Computed values

Q: What does r2SCAN give for YRu2P2 (space group I4/mmm, no. 139)?
A: The electron–phonon coupling constant λ is 0.40, the proportion of the total e-ph coupling strength λ carried by the three lowest-lying branches is 27 %, the critical temperature for superconductivity is 0.39 K, the superconducting critical temperature T_c (anisotropic calculation) is 0.51 K, the T_c^McMillan is 0.45 K and the Tc (Allen-Dynes) is 0.46 K.

Task: estimate the r2SCAN result for ZrVP (space group Pnma, no. 62).
Answer: electron–phonon coupling constant λ 0.32, proportion of the total e-ph coupling strength λ carried by the three lowest-lying branches 12 %, critical temperature for superconductivity 0.00 K, superconducting critical temperature T_c (anisotropic calculation) 0.00 K, Sommerfeld constant γ including the electron-phonon factor (1 + λ) 4.0 mJ/(K² mol of formula units) and DOS at E_F summed over both spin channels 0.43 per eV per atom

Q: What does r2SCAN give for La2Ni2In (space group P4/mbm, no. 127)?
A: The electron–phonon coupling constant λ is 0.71, the proportion of the total e-ph coupling strength λ carried by the three lowest-lying branches is 22 %, the critical temperature for superconductivity is 2.6 K, the superconducting critical temperature T_c (anisotropic calculation) is 2.7 K, the T_c^McMillan is 2.8 K and the Tc (Allen-Dynes) is 2.9 K.
In experiments on it, the electron–phonon coupling constant is 0.46 (single crystal, by McMillan's formula, McMillan equation) and the superconducting temperature is 0.89 K (on a single crystal).

Task: estimate the r2SCAN result for Sc3NiPd2 (space group P4/mmm, no. 123).
Answer: electron–phonon coupling constant λ 0.35, proportion of the total e-ph coupling strength λ carried by the three lowest-lying branches 38 %, critical temperature for superconductivity 0.00 K, superconducting critical temperature T_c (anisotropic calculation) 0.21 K, Sommerfeld constant γ including the electron-phonon factor (1 + λ) 12 mJ/(K² mol of formula units) and DOS at E_F summed over both spin channels 0.61 per eV per atom

Task: estimate the PBEsol result for MnNi6Zn (space group P4/mmm, no. 123).
Answer: minority-spin electron-phonon coupling constant λ 0.21 and transport e-ph coupling strength of minority-spin electrons 0.23